Computed values

Compound  Space group  Case  experiment  Theory  Remark  Result
monoclinic As1 P4 Y1  No. 11  (1 0 -1) surface plane  -  DFT-r2SCAN  -  surface energy 0.77 J/m²
A15 triniobium germanide  -  under uniaxial strain of -1.5% in the [110] direction  unstrained Nb3Ge (Pm-3n): volume 17.25 Å³/atom (diffraction)  DFT-r2SCAN  -  volume 17.0 Å³ per atom
GdCu4In  F-43m  (100) surface, ending in 2 Cu over In  -  DFT-r2SCAN  -  work function 4.15 eV
tetragonal Al2 Te5  No. 87  temperature: 300, bands: hse06, carriers: electrons, doping: 19  -  strained cells' stresses (r²SCAN+rVV10)  -  longitudinal modulus, as AMSET was given it 51 GPa
tetragonal strontium disulfide (SrS2)  No. 140  point defect As_{S}  -  r²SCAN with HSE06 band edges  -  transition level above valence band (+1/0) 0.03 eV; transition level below conduction band (+1/0) 2.32 eV; transition level above valence band (0/-1) 0.80 eV; transition level below conduction band (0/-1) 1.55 eV
orthorhombic Ge3 La1 N5  No. 19  -  -  DFT-r2SCAN  -  nearest neighbours (Ge–N) 1.79 Å; nearest neighbours (La–N) 2.45 Å
orthorhombic Cl5 Rb1 Sn2  No. 69  point defect Sb_{Sn}, 1 in every 8 substituted  -  DFT-HSE06  doubtful  theoretical widest gap near the Fermi level 1.716 eV
rosenhahnite (Ca3Si3O8(OH)2)  -  -  density 2.89 g/cm³ (rosenhahnite)  DFT-r2SCAN  -  energy above hull 0.0 meV/atom; cohesive energy 5.87 eV/atom; density 2.90 g/cm³
triclinic Li4 Mo1 O5  No. 2  -  -  DFT-r2SCAN  -  formation energy -2.29 eV per atom
monoclinic C3 N2 V8  No. 12  -  -  DFT-r2SCAN  metallic, and in good metals electrons carry most of the heat  bulk over shear modulus 1.90; longitudinal sound speed 8.31 km/s; transverse sound speed 4.62 km/s; mean sound speed 5.15 km/s; Debye temperature 707 K; minimum lattice thermal conductivity 2.1 W/(m K)
Mo2FeNi  P4/mmm  -  -  DFT-r2SCAN  -  formation energy 0.14 eV per atom
2H-tantalum disulphide  -  -  -  r²SCAN+rVV10  -  barrier to sliding 1.76 meV/Å²; barrier to sliding, at the harder gap if there are two 1.76 meV/Å²
K5CmO5  C2/m  -  -  DFT-r2SCAN  -  sizes of spin moments (with spin-orbit coupling, Cm) 4.85 μB
tetragonal O4 Pt1 V1  No. 109  -  -  r²SCAN and HSE06  -  electronic permittivity 8.09; ionic permittivity 17.4; refractive index 2.84; birefringence 0.220; reflectance below the gap 0.230; electronic polarisability 10.4 Å³ per formula unit
orthorhombic Ca1 La1 Ni2  No. 38  -  -  DFT-r2SCAN  -  field gradient Vzz (Ca) -0.64 ×10²¹ V/m²; field gradient's asymmetry (Ca) 0.71; quadrupole coupling size (Ca) 0.635 MHz; highest NQR line (Ca) 0.129 MHz; field gradient Vzz (La) -4.14 ×10²¹ V/m²; field gradient's asymmetry (La) 0.44
tetragonal Sc2 Si1  No. 129  -  -  DFT-r2SCAN  -  net magnetic moment 0.00 μB per atom
monoclinic barium cuprate (BaCuO2)  No. 12  -  -  r²SCAN+U  -  net magnetic moment 0.00 μB per atom
monoclinic S6 Sr3 Te1  No. 12  -  -  SCAN0  doubtful  theoretical band gap 1.73 eV
Hf3TiO8  I-42m  -  -  DFT-r2SCAN  -  refractive indices for light polarised (across c) 2.278; refractive indices for light polarised (along c) 2.147
Bi2Al4O9 (010)/GaAs (110) interface  -  -  -  r²SCAN+rVV10 with HSE06 band edges  -  valence offset (film less substrate) -2.59 eV; conduction offset (film less substrate) -0.0333 eV
hexagonal Fe9 Hf2 Th1  No. 194  -  -  r²SCAN with spin-orbit coupling in second variation  -  orbital moment of the most magnetic atom in r2SCAN -0.045 μB
TiWCSi  R3m  on the lattice of ZrWCSi  -  PBEsol+DMFT  -  largest lasting moment of a d shell in the paramagnet 0.106 μB; largest instantaneous moment of a d shell 1.565 μB; mass enhancement of the quasiparticles 1.065
rhombohedral C2 Si3 Sn5  No. 160  -  -  DFT-HSE06  -  volume 22.9 Å³ per atom
ZnSn0.25Si0.75As2  No. 122  random substitutional alloy  -  DFT-HSE06  -  theoretical band gap 1.71 eV
tetragonal Ba2 Cu3 Mg1 Sb4  No. 115  -  -  r²SCAN+rVV10  -  shear modulus 34.2 GPa; Young's modulus 86.3 GPa; Poisson ratio 0.26; density 6.60 g/cm³; hydrostatic bulk modulus 60.5 GPa; universal anisotropy index 0.27
tetragonal Cu2 In2 Sn3  No. 139  -  -  DFT-PBEsol  -  volume 21.2 Å³ per atom
AgTaO3  R3c  -  -  DFT-r2SCAN  -  theoretical least direct gap 2.43 eV; theoretical band gap with spin-orbit coupling 2.28 eV
TbZn3  Pnma  -  -  DFT-r2SCAN  -  elastic constant (C44) 43.5 GPa; elastic constant (C55) 46.4 GPa; elastic constant (C66) 60.6 GPa
monoclinic Cu1 La4 O7  No. 12  under uniaxial strain of -1.6% in the [100] direction  -  PBEsol+DMFT  -  largest lasting moment of a d shell in the paramagnet 0.095 μB; largest instantaneous moment of a d shell 0.741 μB; mass enhancement of the quasiparticles 1.386
Bi7TaSi8O28  P1  -  -  DFT-HSE06  -  theoretical band gap 2.38 eV
rhombohedral Al1 B6 O18 Sr6 Y1  No. 148  -  -  r²SCAN+U ΔSCF, scaled to measurement  -  estimated energy of Ce³⁺'s lowest 4f-5d absorption 3.55 eV
tetragonal Cu3 Mn1 Pt4  No. 139  -  -  DFT-r2SCAN  -  sizes of spin moments (with spin-orbit coupling, Mn) 3.92 μB